Computed values

Ti2VRh5 [Pbam, orthorhombic]
functional: DFT-r2SCAN
mean Bader charge (Ti): 1.54 e
mean Bader charge (V): 1.23 e
mean Bader charge (Rh): -0.86 e

GaAl4P4N [P1, triclinic]
functional: DFT (LDA)
computed band gap: 1.50 eV

Sc2At2Cl [C2/m, monoclinic]
functional: r2SCAN+rVV10
formation energy: -1.30 eV/atom

Mg3Ni2IrIn3 [P-62m]
functional: DFT-r2SCAN
resistivity times mean free path along worst axis: 17.3 ×10⁻¹⁶ Ω m²

EuCu2Ga2 [P4/nmm]
functional: DFT-PBEsol
net magnetic moment: 1.38 μB/atom

Pb2PdCl6 [P21/c, monoclinic]
functional: r2SCAN+rVV10
isochoric specific heat at 298 K: 0.291 J/(g K)

4H-SiC [P63mc, hexagonal], K incorporated on the C sublattice (KC), Wyckoff site 2b, x = 1/3, y = 2/3, z = 0.44
functional: DD-RSH-CAM
remark: further charges may be stable
zero phonon line (hole capture at charge +1): 1.73 eV
relaxation energy (hole capture at charge +1): 0.20 eV
mean phonon energy (hole capture at charge +1): 86 meV
lower bound on the Huang Rhys factor (hole capture at charge +1): 2.4
classical barrier to nonradiative capture (hole capture at charge +1): 2.85 eV
emission peak if radiative (hole capture at charge +1): 1.53 eV

Zr2IrPdCu2Al2 [P-4m2, tetragonal]
functional: DFT-r2SCAN
field gradient Vzz (Zr): 2.43 ×10²¹ V/m²
field gradient's asymmetry (Zr): 0.92
quadrupole coupling size (Zr): 10.3 MHz
highest NQR line (Zr): 2.77 MHz
field gradient Vzz (Pd): -1.18 ×10²¹ V/m²
field gradient's asymmetry (Pd): 0.00

SrCuZnGa [R3m, rhombohedral]
functional: DFT-r2SCAN
colour CIELAB (L*): 74
colour CIELAB (a*): 0.00
colour CIELAB (b*): 0.00
colour CIELAB (C*): 0.00

Ag4Bi2O5 [Pnna]
functional: DFT-r2SCAN
formation energy: -0.67 eV/atom

AgInTeSe [Cc], (010) surface, ending in InTeSe over Ag, from the bulk band edges
functional: DFT-HSE06
surface electron affinity: 4.76 eV

Y2CoRhAl4 [Amm2]
functional: DFT-r2SCAN
unscreened plasma energy of free electrons: 3.55 eV
least unscreened plasma energy over polarisations: 3.11 eV
lowest plasmon: 15.04 eV
plasmonic quality −ε1/ε2 at 633 nm: 0.06
sunlight absorbed by an opaque piece: 43 %
daylight through a 10 nm film: 27 %

In3GaAs2Sb2 [Amm2, orthorhombic]
functional: DFT-r2SCAN
volume: 30.3 Å³/atom

Tl5Nb2S4Br9 [Immm, orthorhombic]
functional: r2SCAN+rVV10
elastic constant (C44): 20.1 GPa
elastic constant (C55): 5.5 GPa
elastic constant (C66): 7.8 GPa

Ti3SnN [Cmcm, orthorhombic]
functional: DFT-r2SCAN
elongation of the equilibrium shape: 1.1
flatness of the equilibrium shape: 1.08
share of the equilibrium shape on its main form of face: 37 %
mean surface energy of the equilibrium shape: 1.763 J/m²
formation energy of a 5 nm particle: -0.864 eV per atom
sphericity of the equilibrium shape: 0.93

Cs3AuGe4 [Pmmn, orthorhombic]
functional: DFT-r2SCAN
distance to the next valence band: 0.00 eV

NiAuIn4 [P4/mmm], neutral In-on-Au antisite, 24-atom cell
functional: DFT-HSE06
density of states within about 0.4 eV of the Fermi level: 0.299 states/eV per atom

CoBO3 [R-3c, rhombohedral], N incorporated on the O sublattice (NO), chemical potentials set by the host's decomposition products
functional: r2SCAN with HSE06 band edges
formation energy with Fermi level at valence band top (charge +1): 2.66 eV
formation energy with Fermi level at valence band top (charge 0): 3.74 eV
formation energy with Fermi level at valence band top (charge -1): 6.51 eV

monolayer MoSi2N4 stacked on monolayer MoSe2
functional: r2SCAN+rVV10 with HSE06 band edges
electron barrier from the lower sheet into the upper: 0.204 eV

cubic ZrRh3 (111)/orthorhombic BaGeO3 (001) stack
functional: r2SCAN+rVV10
remark: this method failed a lab check: work of separation
work of separation: 1.41 J/m²

Sr7GeN6 [Pbcn, orthorhombic], antisite Ge on the N sublattice (GeN), Wyckoff 8d, x = 0.04, y = 0.4, z = 0.36
functional: r2SCAN with HSE06 band edges
remark: further charges may be stable
zero phonon line (hole capture at charge -1): 1.50 eV
relaxation energy (hole capture at charge -1): 0.36 eV
mean phonon energy (hole capture at charge -1): 45 meV
lower bound on the Huang Rhys factor (hole capture at charge -1): 8.1
emission peak if radiative (hole capture at charge -1): 1.14 eV

BiNbO4 [P-1, triclinic], Lu incorporated on the Bi sublattice (LuBi) (6-fold site), 1/4 substitution
functional: RS-DDH
computed widest gap near the Fermi level: 4.099 eV
computed gap between filled and empty levels: 4.099 eV
measured: undoped BiNbO4 (P-1): band gap 3.36 eV (powder, diffuse reflectance)

W3Mo4 [I4/mmm, tetragonal]
functional: DFT-r2SCAN
elastic constant (C11): 519 GPa
elastic constant (C12): 181 GPa
elastic constant (C13): 178 GPa
elastic constant (C33): 521 GPa
elastic constant (C44): 125 GPa
elastic constant (C66): 125 GPa

I4/mmm VNi3(001) on Fm-3m ZrN(100)
functional: r2SCAN+rVV10
work of separation: 3.19 J/m²
shortest distance across: 1.90 Å
contact potential: 2.71 eV